According to r²SCAN+rVV10 with HSE06 band edges, the FePt (001)/Ca₃WO₆ (010) interface (remark: this method failed a lab check: a barrier's change between two metals on one substrate) has an electron Schottky barrier of 0.97 eV and a hole Schottky barrier of 3.65 eV.
According to r²SCAN+rVV10 and r²SCAN, SrCaMgP2 in Cmc21 has a largest thickness-shear coupling k² of 12.1 %, a max. e31,f (clamped film) of 1.04 C/m² and a largest energy harvesting figure of merit e_31,f²/ε of 7.2 GPa.
At the r²SCAN+rVV10 level, SbSe₆Te₂ in P3̄1m, trigonal shows a plasma frequency anisotropy ω_p,mid/ω_p,max along the principal axes of 1, a solar-weighted absorptance of a planar surface of 50 %, a luminous transmittance in daylight (10 nm film) of 15 %, a −ε′/ε″ (633 nm) of 0.00, a reflectance R at λ = 633 nm of 51 % and a reflectance difference between polarizations at 633 nm of 2 points.
At the r²SCAN+rVV10 level, GeSe₃Te₃Y₈ in R3̄m, rhombohedral (remark: metallic, and in good metals electrons carry most of the heat) shows a bulk-to-shear modulus ratio of 1.73, a longitudinal speed of sound of 4.55 km s⁻¹, a transverse acoustic velocity of 2.60 km s⁻¹, a mean acoustic wave velocity of 2.89 km s⁻¹, a Debye temperature (Θ_D) of 285 K and a minimum lattice thermal conductivity of 0.60 W/(m·K).
According to r²SCAN with HSE06 band edges, Zn on Cu's site in delafossite CuRhO2 in R-3m (remark: further charges may be stable) has a donor level (0/+) above E_v of 2.08 eV and a donor level (0/+) below E_c of 0.17 eV.
At the r2SCAN meta-GGA level, B₂HfMo in Amm2, orthorhombic shows a total DOS at the Fermi energy calculated with SOC of 0.13 per eV per atom.
At the r²SCAN + spin-orbit coupling level, Ba₂MoO₆Sr in P2₁/c, monoclinic shows a spin-orbit-induced spin splitting in the valence band of 0.00 meV, a spin-splitting parameter α of the valence band of 0.00 eV Å, a conduction band spin-splitting energy of 0.00 meV and a linear spin-splitting coefficient of the conduction band of 0.00 eV Å.
At the r2SCAN meta-GGA level, Ba₂MoO₅ in Pna2₁, orthorhombic (at 600 K) shows a κ_lat of 0.99 W/(m·K), an isotopically pure κ_ph of 0.99 W/(m·K), a lattice thermal conductivity at a grain size of 100 nm of 0.94 W/(m·K), a phonon thermal diffusivity D_ph of 0.39 mm²/s, a constant-volume volumetric heat capacity ρc_v of 2.51 MJ/(m³ K) and an anharmonic phonon linewidth as a percentage of phonon frequency (weighted by heat capacity) of 7.8.
At the r²SCAN+U level, ZnNi2O4 in I41/a shows a magnetic moment of 0.29 μB per atom.
According to HSE06 hybrid DFT, BiSbSc₂ in R3̄m, rhombohedral has a theoretical E_gap of 0.00 eV.
At the r2SCAN meta-GGA level, iron diffusing interstitially in 4H-CSi (q = 0, unpaired electrons: 2) (remark: this method missed its lab check) shows a hopping barrier within the (0 0 1) plane of 2.11 eV.
At the r2SCAN meta-GGA level, Ge₂PSc₆Se₃ in C2/m, monoclinic shows a Sc 3d electron count per atom (filled states) of 1.8, a band center ε_3d − E_F of occupied Sc states of -2.83 eV, a Ge 4s electron count per atom (filled states) of 1.4, a band center ε_4s − E_F of occupied Ge states of -8.53 eV, a Ge 4p electron count per atom (filled states) of 3.4 and a band center ε_4p − E_F of occupied Ge states of -2.00 eV.
According to DD-RSH-CAM, F on O's site in CrVO4-type InPO4 in Cmcm (site 8f at 0 0.25 0.06) (remark: further charges may be stable) has a donor level (0/+) above E_v of 5.82 eV, a donor level (0/+) below E_c of 0.80 eV, an acceptor level (-/0) above E_v of 6.17 eV and an acceptor level (-/0) below E_c of 0.46 eV.
At the MACE-MPA-0+D3(BJ) (machine-learned potential) level, S₁₀Sn₃Zr₂ in P3̄m1, trigonal shows an elastic modulus C44 of 12.85 GPa and a Poisson's ratio (Voigt–Reuss–Hill average) of 0.258.
At the r²SCAN+rVV10 with HSE06 band edges level, the TiS₂ (0001)/ZnAl₂S₄ (111) heterojunction shows a ΔE_v (film relative to the substrate) of 0.04 eV and a ΔE_c (film relative to the substrate) of -2.76 eV.
According to r2SCAN meta-GGA, the (310) surface of K6Mg3As4S14 in I213 (remark: perhaps lowered by a distortion) has a γ_surf of 0.46 J/m^2.
At the r²SCAN+U+rVV10 level, CrF5 in Pbcm shows a mean phonon frequency ⟨ω⟩ for Cr atoms of 398 cm⁻¹ and a mean phonon frequency ⟨ω⟩ for F atoms of 335 cm⁻¹.
According to SevenNet-l3i5 (machine-learned potential), BaClSe in C2/m, monoclinic has a frequency of the lowest Γ-point optical mode (negative values denote imaginary frequencies) of 41.26 cm⁻¹.
According to r2SCAN meta-GGA, amorphous Si95Ca5 oxynitride with 90% N (remark: a learned potential made the glass) has a dielectric constant κ (static) of 9.138.
At the r²SCAN with HSE06 band edges level, CdS (0001) covered by Ti (remark: this method failed a lab check: a barrier's change between two contacts on one III–V crystal; this method failed a lab check: a barrier's change between two nitrides or other such compounds on Si or Ge) shows an electron Schottky barrier of -0.37 eV and a hole Schottky barrier of 2.54 eV. When Ti on CdS is measured, the Schottky barrier for electrons is 0.84 eV (300 K).
According to r²SCAN+rVV10, Fm-3m RbBr(100) on Pm-3m CsPbF3(100) has a work of separation (WoS) of 0.387 J/m^2, a shortest film–substrate distance of 2.81 Å and an interface dipole potential of 0.925 eV.
At the r²SCAN+rVV10 level, W (110)/diamond-type C (111) (remark: this method failed its lab check) shows an interfacial cleavage energy of 2.87 J/m^2, a work of adhesion W_ad (at most 2γ_metal) of 2.87 J/m^2 and a contact angle (CA) of 105 °. As measured, W on C (graphite) has a work of adhesion of 0.014 J/m² (in dry N2, not clean surfaces in vacuum; DMT contact model, AFM colloidal probe pull-off).
According to r2SCAN meta-GGA, KO₆Ra₂Re in P2₁/c, monoclinic has a theoretical E_g^dir of 2.53 eV and a theoretical band gap in the presence of spin-orbit coupling of 2.37 eV.
According to DFT (PBEsol), GeSe2 in P41212 (+1.5% shear strain between [100] and [001]) has a harmonic average of the effective mass of holes over crystal directions of 0.575 mₑ, a median of the energy distribution of optical transitions of 3.882 eV, an E_strain of 0.431 meV per atom and a σ_shear of 0.355 GPa.
At the r2SCAN meta-GGA level, As₂Sc₃Te in I4/mmm, tetragonal shows an intrinsic resistivity at 300 K of 21.0 μΩ cm.
At the HSE06 hybrid DFT level, Ag₃Au₃In₄Pd₃Sn₂ in R3, rhombohedral shows a volume per atom of 20.2 Å³ per atom.
At the HSE06 hybrid DFT level, C₁₀H₈AuCl₂N₃O₃ in C2/c, monoclinic shows a theoretical E_gap of 2.69 eV.
According to r²SCAN shifted to the HSE06 gap, AmO₃Ra in R3̄c, rhombohedral has a long-wavelength refractive index of 2.35, an electronic contribution to the dielectric constant of 5.52, a refractive index at 589 nm of 2.62, a long-wavelength birefringence of 0.382, a double refraction for 589 nm light of 0.703 and an absorption threshold for vertical transitions at α = 1 μm⁻¹ of 2.86 eV.
According to r2SCAN meta-GGA, RbCa2Nb3O10 in P4/mmm has a size of the Ca NMR quadrupolar coupling C_Q of 0.996 MHz and a position of the highest-frequency peak in the calcium NQR spectrum of 0.213 MHz.
At the r²SCAN, at 300 K with vibrations level, AlB2-type B₂Cr shows a vibrationally corrected r²SCAN volume at room temperature of 7.93 Å³ per atom. When B2Cr (P6/mmm) is measured, the volume is 7.82 Å³/atom (diffraction).
According to r2SCAN meta-GGA, Ag2GaBO4 in I-4 (remark: without LO-TO splitting) has a top zone-centre optical mode of 882 cm⁻¹.
At the r2SCAN meta-GGA level, CdLiSr₃ in Cmcm, orthorhombic shows a Cd 4d electron count per atom (filled states) of 10 and a band center ε_4d − E_F of occupied Cd states of -8.79 eV.